At the DFT (r2SCAN) level, a (201)-oriented surface of MnCoSi2 (space group P21, no. 4) shows an E_vac − EF of 4.4 eV.
At the PET-OMAD-S (machine-learned potential) level, EuGe2-type CaSi2 (space group P-3m1) shows an elastic constant C44 of 41.63 GPa, a Poisson's ratio (Voigt–Reuss–Hill average) of 0.298, a polycrystalline P-wave velocity of 6.013 km s⁻¹, a polycrystalline transverse sound velocity of 3.222 km s⁻¹ and a Debye temperature (elastic) of 390.3 K.
At the DFT (r2SCAN) level, Pd5Al3 (space group Pbam, no. 55) shows a D_calc of 8.91 g/cm^3, a formation energy with respect to competing phases of 0 meV atom⁻¹, a cohesive energy per atom of 4.76 eV per atom and a Fermi-level density of states of 0.35 per eV per atom. Measurements on Pd5Al3 (Pbam) find a density of 9.073 g/cm³ (X-ray).
According to PET-OMAD-S (machine-learned potential), Sc3AgAu2Al3 (space group P31c, no. 159) has a Debye temperature (elastic) of 299.9 K.
At the DFT (r2SCAN) level, ErCoGa (space group Pnma, no. 62) shows a shear modulus of 48.3 GPa, an E-modulus of 122 GPa, a transverse contraction ratio of 0.26, a D_calc of 9.35 g/cm^3, a modulus of hydrostatic compression of 84.3 GPa and a universal anisotropy factor AU of 0.25.
At the DFT (r2SCAN) level, Pd2Se3 (space group Pbcn, no. 60) shows a worst-axis ρ0λ of 21.7 ×10⁻¹⁶ Ω m².
At the hybrid DFT (HSE06) level, Cu2ZnGeSe2S2 (space group Pmn21) shows a calculated Eg^dir of 1.46 eV and a calculated band gap with SOC of 1.46 eV. As measured, Cu2ZnGeSe2S2 (alloy, I-4) has a band gap of 1.69 eV (film, external quantum efficiency edge).
At the r2SCAN+rVV10 level, Na4TlBr5 (space group Immm) shows a b-axis hole effective mass of 0.23 mₑ and a hole effective mass along the a axis of 8.5 mₑ.
According to r2SCAN+U, Ba2CuO3 (space group P42/mmc) has a mean atomic volume of 17 Å3/atom.
According to DFT-PBEsol, Mg2Au3Ag4 (space group C2/m, no. 12) (external pressure of 10 GPa) has a mean atomic volume of 16 Å3/atom.
At the hybrid DFT (HSE06) level, the (100) surface of Ga2SnO4 (space group Ama2) (ending in half a plane of SnO over O, from the bulk band edges) shows a conduction band minimum below the vacuum level of 3.0 eV.
At the r2SCAN+rVV10 shifted to the HSE06 gap level, Nd2H2I3Br (space group P3m1, no. 156) shows an ordinary index no at 589 nm (E ⊥ c) of 2.37 and a c-axis refractive index at 589 nm of 2.31.